Q: What does GGA-PBEsol give for GaAl2P2Sb (space group P3m1)?
A: The lattice parameter along the a axis is 4.016 Å, the c-axis lattice parameter is 9.866 Å, the density is 3.705 g/cm³, the average nearest-neighbor distance is 2.406 Å, the distance from phosphorus to the closest atom in its first coordination shell is 2.352 Å and the longest P–neighbour distance in the first coordination sphere is 2.426 Å.

Task: estimate the DFT-LDA result for CHfZr (space group R3m) (same cell size and shape as HfTiC).
Answer: electronic density of states near the Fermi level (within about 0.2 eV) 0.347 states/eV per atom and average electron speed at the Fermi level 4.915 10⁵ m/s

Q: What does r²SCAN give for AlNY<sub>3</sub> (space group Pm-3m)?
A: The plasma energy ħω_p (r2SCAN) is 3.22 eV, the electrical resistivity of a square nanowire 8 nm wide at 300 K (r2SCAN) is 58.3 μΩ·cm, the r2SCAN electron-phonon resistivity at 77 K in the Ziman approximation is 3.41 μΩ·cm, the phonon-limited (1/ρ)(dρ/dT) at T = 300 K from r2SCAN is 0.38 % per K, the τ<sub>Drude</sub> (300 K, r2SCAN) is 18.6 fs and the r2SCAN electrical resistivity anisotropy ratio (max/min) is 1.

Task: estimate the r²SCAN result for NbPbS<sub>3</sub> (space group Pc).
Answer: net magnetization 0.0 μB per atom

Task: estimate the HSE result for FeLi<sub>2</sub>O<sub>4</sub>V (space group Imm2).
Answer: net magnetization 0.0 μB per atom

Q: What does r2SCAN+U+rVV10 give for Hg<sub>2</sub>MoO<sub>4</sub> (space group P2/c)?
A: The theoretical minimum direct band gap is 2.47 eV.

Task: estimate the optB88-vdW result for ordered K<sub>0.75</sub>Na<sub>0.25</sub>F (space group Pm-3m) (remark: doubtful: the cell and its end members may not have kept one structure).
Answer: formation energy referenced to the Fm-3m phases of NaF and KF 51.39 meV/atom

Task: estimate the r2SCAN+rVV10 result for Y3SnC (space group Pm-3m).
Answer: net magnetization 0.0 μB per atom

Q: What does RPBE give for CMoSTa (space group P3m1)?
A: The electronic density of states near the Fermi level (within about 0.2 eV) is 0.433 states/eV per atom and the average electron speed at the Fermi level is 5.209 10⁵ m/s.

Q: What does HSE06+D3 give for CdI<sub>4</sub>Po<sub>2</sub>Sb<sub>2</sub> (space group P3m1)?
A: The average volume per atom is 35 Å³ per atom.

Task: estimate the r²SCAN result for B2 AgMg (P = 2.5 GPa).
Answer: average volume per atom 17 Å³ per atom
In experiments on AgMg (Pm-3m) at ambient pressure, the volume is 18.00 Å³/atom (diffraction).

Task: estimate the r²SCAN result for ordered Ta<sub>0.75</sub>Nb<sub>0.25</sub>C (space group Cmmm).
Answer: θ<sub>D</sub>^el 618.7 K

Q: What does r²SCAN give for Ag3O (space group P-3m1)?
A: The density is 9.44 g/cm³, the signed distance to the hull of all other phases (positive above) is 126 meV/atom, the cohesive energy is 2.86 eV/atom and the D(E<sub>F</sub>) is 0.52 per eV per atom.

Task: estimate the PBEsol+DMFT at 600 K with a fixed double counting, paramagnetic result for FeSbZr (space group Pnma) (double counting: fixed, kelvin: 600).
Answer: DMFT-calculated electronic gap of the paramagnet 0.0 eV, effective mass enhancement from dynamical mean-field theory 2.2, DMFT Sommerfeld coefficient C<sub>el</sub>/T per formula unit 18.2 mJ/(mol K²), max. long-lived local moment m<sub>z</sub> (DMFT, PM phase) 0.9 μB and maximum root-mean-square z component of the instantaneous local moment in DMFT 1.93 μB

Q: What does r²SCAN give for Li2O2 (space group P-6m2)?
A: The theoretical minimum direct band gap is 2.90 eV.
In experiments on Li2O2 (P63/mmc), the optical gap is 3.0 eV (powder, 295 K, UV/Vis diffuse reflectance).

Q: What does r2SCAN+rVV10 give for NiAs-type CuSn?
A: The filled d-band upper edge position is -2.75 eV.

Q: What does GW (G₀W₀@r2SCAN) give for LiLuC (space group F-43m) (start: r²SCAN)?
A: The theoretical energy band gap is 1.4 eV.

Q: What does GGA-PBEsol give for Mo<sub>2</sub>Nb (space group I4/mmm)?
A: The density is 9.855 g/cm³, the average nearest-neighbor distance is 2.730 Å, the lattice parameter along the a axis is 3.169 Å, the c-axis lattice parameter is 9.559 Å and the ⟨d<sub>NN</sub>⟩ (Nb site, 8-fold coordination) is 2.769 Å.

Task: estimate the GGA-PBEsol result for Ag (P = 1.5 GPa).
Answer: average electron speed at the Fermi level 14.17 10⁵ m/s, Drude ħω_p (rms average over x, y and z) 9.260 eV and bulk resistivity × MFP, directional mean 8.273 10⁻¹⁶ Ω m²
Experiment gives Ag (Fm-3m) at ambient pressure a plasma energy of 9.01 eV.

Q: What does r²SCAN give for CrLiSe<sub>2</sub> (space group P-3m1)?
A: The net magnetization is 0.8 μB per atom.

Q: What does r²SCAN give for CN<sub>2</sub>Nb<sub>2</sub>W (space group P3m1) (remark: doubtful)?
A: The phonon contribution to the basal-plane electrical resistivity at 300 K is 33.56 μΩ·cm, the phonon contribution to the c-axis resistivity at 300 K is 65.84 μΩ·cm, the λ<sub>e</sub>-ph is 0.121 and the electronic MFP λ<sub>e</sub> (T = 300 K) is 15.77 nm.

Task: estimate the the RPA on formation and cohesion (on PBEsol's orbitals) result for AlB<sub>2</sub>Ir<sub>4</sub>RhSc<sub>2</sub> (space group P4/mbm).
Answer: ACFDT-RPA formation energy -0.97 eV/atom

Q: What does r²SCAN give for MoPSi (space group P4/nmm)?
A: The density is 6.02 g/cm³, the cohesive energy is 4.87 eV/atom and the D(E<sub>F</sub>) is 0.517 per eV per atom.

Q: What does r2SCAN+rVV10 give for MnFeGe (space group P4/nmm)?
A: The density is 7.61 g/cm³, the signed distance to the hull of all other phases (positive above) is 27 meV/atom, the cohesive energy is 4.30 eV/atom and the D(E<sub>F</sub>) is 0.48 per eV per atom.